Calculations on La2TiPt4Sn3 (space group P-4m2) with DFT-r2SCAN yield a magnetization M of 0.00 μ_B/atom. In experiments on unstrained AgAlS2 (I-42d), the band gap is 3.13 eV (single crystal, room-temperature gap). Calculations on silver aluminum sulfide (space group P3m1) (ε_biax = +3% in the (0001) plane, all other strains zero) with GLLB-SC yield a calculated Eg^dir of 3.232 eV. Calculations on the (301) facet of NbFe4Si2 (space group P42/mnm) with DFT-r2SCAN yield a surface energy γ of 2.08 J/m². As measured, TaS3 (C2/m) has a volume of 19.46 Å³/atom (293 K, diffraction). Calculations on TaS3 (space group P21/m) with r2SCAN+rVV10 yield a volume per atom of 18.7 Å3/atom. With r2SCAN+rVV10, we obtain for R3m CsGeI3(11-20) on Fm-3m RbI(110) a work of separation of 0.146 J/m², a shortest film–substrate distance of 3.01 Å and an interface dipole of 0.659 eV. Calculations on Pd_Al in zinc blende aluminum phosphide with the study of a defect (r2SCAN, against HSE06's band edges) yield a defect formation energy at mid-gap under the most favorable growth conditions of 2.55 eV. With DFT-r2SCAN, we obtain for Mg2Rh3Ge (space group Cmmm) a real dielectric function ε1(633 nm) of -0.67 and an absorptive part ε2 of the complex permittivity for 633 nm light of 18. Calculations on BiSbTeSe2 (space group R3m) with r2SCAN+rVV10 yield an E_form of -0.32 eV atom⁻¹. Calculations on the (10-11) facet of BaAl2Ti2O8 (space group P-3) (film thickness 12.3 Å) with r2SCAN+D3(BJ) yield a surface electron affinity of 1.93 eV. With r2SCAN+U, we obtain for MnHfTiO6 (space group P42nm) a K0 of 230 GPa. With r2SCAN+rVV10, we obtain for Ba2GaTe (space group Cmcm) a magnetization M of 0.00 μ_B/atom. With DFT-r2SCAN, we obtain for MgNi2In2 (space group P-3m1) a bare Drude plasma energy of 5.68 eV, a minimum unscreened plasma energy over polarizations of 5.63 eV, a ħω of the lowest plasmon of 12.78 eV, a solar absorptance αs (opaque) of 43 %, a visible light transmittance of a 10 nm film of 31 % and a width of the energy range where the principal components of Re ε differ in sign of 0.00 eV. Calculations on v_Si^{0} (site 3 of 4) in Ge7Si4C (space group Cm) (36-site supercell) with DFT (LDA) yield a mean density of states in a window of roughly ±0.4 eV centred on EF of 0.161 states/eV per atom. With rMS-RPBEl, we obtain for Mg3RuRh2Sn3 (space group P-62m) (remark: doubtful) a mean density of states in a window of roughly ±0.2 eV centred on EF of 0.422 states/eV per atom. Calculations on K2ReO4 (space group C2/m) with r2SCAN shifted to the HSE06 gap yield a refractive index (589 nm, nearly ⊥ ab plane) of 1.79, a refractive index for 589 nm light polarised at an angle of 9° to the a-axis of 1.87 and a n (λ = 589 nm, E at 13° to b) of 1.95. With DFT-r2SCAN, we obtain for Sc2AgGe2 (space group P4/mbm) a partial DOS of Sc 3d states at EF per eV and Sc atom of 0.85, a partial DOS of Ag 4d states at EF per eV and Ag atom of 0.096, a partial DOS of Ge 4s states at EF per eV and Ge atom of 0.014 and a partial DOS of Ge 4p states at EF per eV and Ge atom of 0.22. Calculations on chalcopyrite Ga2AsP with DFT-r2SCAN yield a largest component of the Pockels tensor of 1.96 pm/V, a maximum n³r of 65.1 pm/V and a maximum n³r/ε with ε along the applied field of 5.28 pm/V. Calculations on BaCuMnTe3 (space group Cmcm) with r2SCAN+rVV10 yield an average Bader volume of Ba of 27.1 Å^3, an average Bader volume of Cu of 15.1 Å^3, an average Bader volume of Mn of 13.7 Å^3 and an average Bader volume of Te of 36.9 Å^3. Calculations on AgCuSnF6 (space group P-31c) with DFT-r2SCAN yield a g(EF) of 0.29 per eV per atom. Calculations on La4Al (space group I4/m) with DFT-r2SCAN yield a shear modulus of 20.0 GPa, an E of 50.5 GPa, a Poisson's ratio of 0.27, a mass density of 6.09 g/cc, a bulk modulus of elasticity of 36.0 GPa and an AU of 0.22. Calculations on La2NiAuN (space group P4/mmm) with DFT-r2SCAN yield a bare Drude plasma energy of 4.51 eV, a minimum unscreened plasma energy over polarizations of 4.29 eV, a ħω of the lowest plasmon of 10.38 eV, a plasmonic FOM (−Re ε/Im ε) at 633 nm of 0.17, a solar absorptance αs (opaque) of 44 % and a visible light transmittance of a 10 nm film of 33 %. With DFT-r2SCAN, we obtain for the (101) facet of titanium trialuminide (space group I4/mmm) (terminated by a half-occupied layer of Al, with Al, Ti, Al, Al, Al and Al beneath and, on the other side, terminated by a half-occupied layer of Al, with Al, Ti, Al and Ti beneath) an average surface energy of the two slab faces of 1.93 J/m² and a mean tensile surface stress averaged over in-plane directions of 2.2 N/m. Calculations on Ba2AuScO6 (space group Fm-3m) with DFT-r2SCAN yield an energy separation between the two highest valence bands of 0.00 eV. Calculations on a NiZr/ZrO2 stack with r2SCAN with HSE06 band edges (remark: a learned potential made the glass; doubtful) yield an EF − Ev at the interface of 4.211 eV. With r2SCAN with HSE06 band edges, we obtain for v_Tm in half-Heusler TmPtSb (optimal growth conditions for forming the defect) a formation energy E_f of the defect with charge 0 for a Fermi level at the top of the valence band of 1.86 eV, a formation energy E_f of the defect with charge -1 for a Fermi level at the top of the valence band of 1.87 eV, a formation energy E_f of the defect with charge -2 for a Fermi level at the top of the valence band of 1.93 eV and a formation energy E_f of the defect with charge -3 for a Fermi level at the top of the valence band of 2.06 eV. With PBEsol + SOC, we obtain for hafnium tin carbide MAX phase a dimensionless electron–phonon coupling (EPC) strength λ of 0.34, a percentage of the electron-phonon coupling constant λ from the three lowest branches of 19 %, a superconducting Tc of 0.00 K, a superconducting critical temperature Tc (anisotropic calculation) of 0.14 K, a phonon-enhanced Sommerfeld coefficient of 4.8 mJ/(K² mol of formula units) and a DOS at EF summed over both spin channels of 0.38 per eV per atom. With DFT-r2SCAN, we obtain for Nb3RhN (space group Cmcm) a real dielectric function ε1(633 nm) of -0.27 and an absorptive part ε2 of the complex permittivity for 633 nm light of 27. Calculations on α-praseodymium metaborate with DFT-r2SCAN yield a single-axis rms displacement u_rms (Pr, 298 K) of 0.065 Å, a single-axis rms displacement u_rms (B, 298 K) of 0.071 Å and a single-axis rms displacement u_rms (O, 298 K) of 0.087 Å. With r2SCAN+rVV10, we obtain for KZrPS5 (space group C2/m) an effective mass of holes in the b direction of 1.9 m₀, an effective mass of holes at 27° to the c-axis of 5.2 m₀ and a mh* at 14° from [101] of 7.4 m₀. With DFT-HSE06, we obtain for holes trapped by the film itself in a-Al42.86N14.29O42.86 (remark: this method missed its lab check in oxides; a learned potential made the glass) a standard deviation of the vertical +1 → 0 trap level above the valence band edge, taken over sites of 0.63 eV. With DFT-r2SCAN, we obtain for Y4MgAl12 (space group Im-3m) a CIELAB lightness of 85, a CIE a* of -1, a colour coordinate b* of -2 and a CIELAB chroma C* of 2. With DFT-r2SCAN, we obtain for Sc2BO (space group Cmcm) an E_form of -1.87 eV atom⁻¹.